We ran r2SCAN on tetragonal NbMn$_{4}$Pt$_{15}$ (P4/mmm) and found that its energy above the convex hull is 3 meV/atom, its cohesive energy of the solid is 5.79 eV per atom, its electronic density of states at the Fermi level N(E$_{F}$) is 0.65 per eV per atom, its unrenormalised electronic heat capacity coefficient is 30.6 mJ/(mol K²), its mass per unit volume is 17.81 g/cm³ and its SOC-corrected formation energy is -0.544 eV per atom.

We ran r2SCAN on orthorhombic YCr$_{2}$Fe$_{10}$ (Immm) and found that its energy above the convex hull is 104 meV/atom, its cohesive energy of the solid is 4.34 eV per atom, its electronic density of states at the Fermi level N(E$_{F}$) is 0.51 per eV per atom, its unrenormalised electronic heat capacity coefficient is 15.6 mJ/(mol K²) and its mass per unit volume is 7.21 g/cm³.

When monoclinic Fe$_{5}$Co (P2/m) is calculated with r2SCAN, the energy above the convex hull is 22 meV/atom, the cohesive energy of the solid is 4.74 eV per atom, the electronic density of states at the Fermi level N(E$_{F}$) is 0.57 per eV per atom, the unrenormalised electronic heat capacity coefficient is 7.98 mJ/(mol K²) and the mass per unit volume is 8.10 g/cm³.

We ran r2SCAN on Mg8Ag6Zn (R-3) and found that its energy above the convex hull is 97 meV/atom, its cohesive energy of the solid is 2.25 eV per atom, its electronic density of states at the Fermi level N(E$_{F}$) is 0.43 per eV per atom, its unrenormalised electronic heat capacity coefficient is 15.3 mJ/(mol K²) and its mass per unit volume is 4.94 g/cm³.

We ran r2SCAN on MgCuIn2 (Cmcm) and found that its energy above the convex hull is 20 meV/atom, its cohesive energy of the solid is 2.70 eV per atom, its electronic density of states at the Fermi level N(E$_{F}$) is 0.26 per eV per atom, its unrenormalised electronic heat capacity coefficient is 2.44 mJ/(mol K²) and its mass per unit volume is 6.56 g/cm³.

When orthorhombic Sc$_{2}$ZrPd$_{4}$Si$_{4}$ (Immm) is calculated with r2SCAN, the energy above the convex hull is 7 meV/atom, the cohesive energy of the solid is 5.39 eV per atom, the electronic density of states at the Fermi level N(E$_{F}$) is 0.59 per eV per atom, the unrenormalised electronic heat capacity coefficient is 15.4 mJ/(mol K²) and the mass per unit volume is 6.76 g/cm³.

We ran r2SCAN on NiAl6Ge2 (P-62m) and found that its energy above the convex hull is 80 meV/atom, its cohesive energy of the solid is 3.88 eV per atom, its electronic density of states at the Fermi level N(E$_{F}$) is 0.38 per eV per atom, its unrenormalised electronic heat capacity coefficient is 7.92 mJ/(mol K²) and its mass per unit volume is 4.25 g/cm³.

When cubic Y$_{3}$ZnC (Pm$\bar{3}$m) is calculated with r2SCAN, the energy above the convex hull is 59 meV/atom, the cohesive energy of the solid is 4.64 eV per atom, the electronic density of states at the Fermi level N(E$_{F}$) is 0.47 per eV per atom, the unrenormalised electronic heat capacity coefficient is 5.55 mJ/(mol K²) and the mass per unit volume is 4.91 g/cm³.

We ran r2SCAN on rhombohedral Rb$_{6}$SiF$_{12}$ (R$\bar{3}$) and found that its energy above the convex hull is 89 meV/atom, its cohesive energy of the solid is 3.82 eV per atom, its electronic density of states at the Fermi level N(E$_{F}$) is 0.67 per eV per atom, its unrenormalised electronic heat capacity coefficient is 30.0 mJ/(mol K²) and its mass per unit volume is 3.25 g/cm³.

Experiment gives LaNiO3 (R-3c) a Sommerfeld coefficient of 11.7 mJ/(mol K²) (on a single crystal). Experiment gives LaNiO3 (rhombohedral, R-3c) a density of 7.219 g/cm³. We ran r2SCAN+U on tetragonal LaNiO$_{3}$ (P4/mbm) and found that its energy above the convex hull is 15 meV/atom, its electronic density of states at the Fermi level N(E$_{F}$) is 0.12 per eV per atom, its unrenormalised electronic heat capacity coefficient is 1.40 mJ/(mol K²) and its mass per unit volume is 7.20 g/cm³.

In experiments on CuAlSe2 (chalcopyrite, I-42d), the density is 4.7 g/cm³. When CuAlSe2 (R3m) is calculated with r2SCAN, the energy above the convex hull is 99 meV/atom, the cohesive energy of the solid is 3.79 eV per atom, the electronic density of states at the Fermi level N(E$_{F}$) is 0.04 per eV per atom, the unrenormalised electronic heat capacity coefficient is 0.40 mJ/(mol K²) and the mass per unit volume is 4.72 g/cm³.

When tetragonal MgIr$_{4}$B$_{4}$ (P4$_{2}$/n) is calculated with r2SCAN, the energy above the convex hull is 23 meV/atom, the cohesive energy of the solid is 6.47 eV per atom, the electronic density of states at the Fermi level N(E$_{F}$) is 0.47 per eV per atom, the unrenormalised electronic heat capacity coefficient is 9.90 mJ/(mol K²), the mass per unit volume is 12.25 g/cm³ and the SOC-corrected formation energy is -0.346 eV per atom.

When V4CP2 (P-62m) is calculated with r2SCAN, the energy above the convex hull is 0.0 meV/atom, the cohesive energy of the solid is 5.58 eV per atom, the electronic density of states at the Fermi level N(E$_{F}$) is 0.69 per eV per atom, the unrenormalised electronic heat capacity coefficient is 11.34 mJ/(mol K²) and the mass per unit volume is 5.63 g/cm³.

When Y2Ir4CuSi3 (P-4m2) is calculated with r2SCAN, the energy above the convex hull is 38 meV/atom, the cohesive energy of the solid is 6.46 eV per atom, the electronic density of states at the Fermi level N(E$_{F}$) is 0.53 per eV per atom, the unrenormalised electronic heat capacity coefficient is 12.4 mJ/(mol K²), the mass per unit volume is 10.97 g/cm³ and the SOC-corrected formation energy is -0.982 eV per atom.

When cubic Sr$_{2}$YPdO$_{6}$ (Fm$\bar{3}$m) is calculated with r2SCAN, the energy above the convex hull is 89 meV/atom, the cohesive energy of the solid is 5.22 eV per atom, the electronic density of states at the Fermi level N(E$_{F}$) is 0.44 per eV per atom, the unrenormalised electronic heat capacity coefficient is 10.4 mJ/(mol K²) and the mass per unit volume is 5.60 g/cm³.

When orthorhombic MnAu$_{5}$ (Cmmm) is calculated with r2SCAN, the energy above the convex hull is 16 meV/atom, the cohesive energy of the solid is 3.54 eV per atom, the electronic density of states at the Fermi level N(E$_{F}$) is 0.33 per eV per atom, the unrenormalised electronic heat capacity coefficient is 4.68 mJ/(mol K²), the mass per unit volume is 16.72 g/cm³ and the SOC-corrected formation energy is -0.157 eV per atom.

When hexagonal CaLaNi$_{4}$Sn$_{2}$ (P$\bar{6}$m2) is calculated with r2SCAN, the energy above the convex hull is 62 meV/atom, the cohesive energy of the solid is 4.29 eV per atom, the electronic density of states at the Fermi level N(E$_{F}$) is 0.62 per eV per atom, the unrenormalised electronic heat capacity coefficient is 11.68 mJ/(mol K²), the mass per unit volume is 6.80 g/cm³ and the SOC-corrected formation energy is -0.397 eV per atom.

We ran r2SCAN on monoclinic Y$_{6}$C$_{2}$O$_{3}$N (C2/m) and found that its energy above the convex hull is 0.0 meV/atom, its cohesive energy of the solid is 6.64 eV per atom, its electronic density of states at the Fermi level N(E$_{F}$) is 0.14 per eV per atom, its unrenormalised electronic heat capacity coefficient is 4.0 mJ/(mol K²) and its mass per unit volume is 5.75 g/cm³.

We ran r2SCAN on monoclinic HfZr$_{5}$C$_{5}$ (C2/m) and found that its energy above the convex hull is 51 meV/atom, its cohesive energy of the solid is 7.56 eV per atom, its electronic density of states at the Fermi level N(E$_{F}$) is 0.32 per eV per atom, its unrenormalised electronic heat capacity coefficient is 8.4 mJ/(mol K²), its mass per unit volume is 7.41 g/cm³ and its SOC-corrected formation energy is -0.936 eV per atom.

When tetragonal MoRh$_{6}$Pd (P4/mmm) is calculated with r2SCAN, the energy above the convex hull is 33 meV/atom, the cohesive energy of the solid is 5.41 eV per atom, the electronic density of states at the Fermi level N(E$_{F}$) is 0.95 per eV per atom, the unrenormalised electronic heat capacity coefficient is 17.84 mJ/(mol K²) and the mass per unit volume is 12.12 g/cm³.

We ran r2SCAN on hexagonal Mn$_{2}$Te$_{3}$ (P6$_{3}$/mcm) and found that its energy above the convex hull is 74 meV/atom, its cohesive energy of the solid is 3.07 eV per atom, its electronic density of states at the Fermi level N(E$_{F}$) is 0.31 per eV per atom, its unrenormalised electronic heat capacity coefficient is 3.70 mJ/(mol K²), its mass per unit volume is 6.30 g/cm³ and its SOC-corrected formation energy is -0.411 eV per atom.

When tetragonal Ca$_{2}$CoZnN (P4/mmm) is calculated with r2SCAN, the energy above the convex hull is 111 meV/atom, the cohesive energy of the solid is 3.50 eV per atom, the electronic density of states at the Fermi level N(E$_{F}$) is 0.51 per eV per atom, the unrenormalised electronic heat capacity coefficient is 6.05 mJ/(mol K²) and the mass per unit volume is 4.05 g/cm³.

In the lab, Pb2BiAuTe2S3 (Pmmn) shows a density of 8.347 g/cm³ (buckhornite, orthorhombic, calculated from X-ray cell). When buckhornite (Pb$_{2}$BiAuTe$_{2}$S$_{3}$) is calculated with r2SCAN+rVV10, the energy above the convex hull is 0.0 meV/atom, the cohesive energy of the solid is 3.41 eV per atom, the electronic density of states at the Fermi level N(E$_{F}$) is 0.07 per eV per atom, the unrenormalised electronic heat capacity coefficient is 1.53 mJ/(mol K²), the mass per unit volume is 8.16 g/cm³ and the SOC-corrected formation energy is -0.349 eV per atom.

We ran r2SCAN on monoclinic Hf$_{4}$TiIn (C2/m) and found that its energy above the convex hull is 75 meV/atom, its cohesive energy of the solid is 5.47 eV per atom, its electronic density of states at the Fermi level N(E$_{F}$) is 0.85 per eV per atom, its unrenormalised electronic heat capacity coefficient is 12.06 mJ/(mol K²), its mass per unit volume is 11.42 g/cm³ and its SOC-corrected formation energy is -0.056 eV per atom.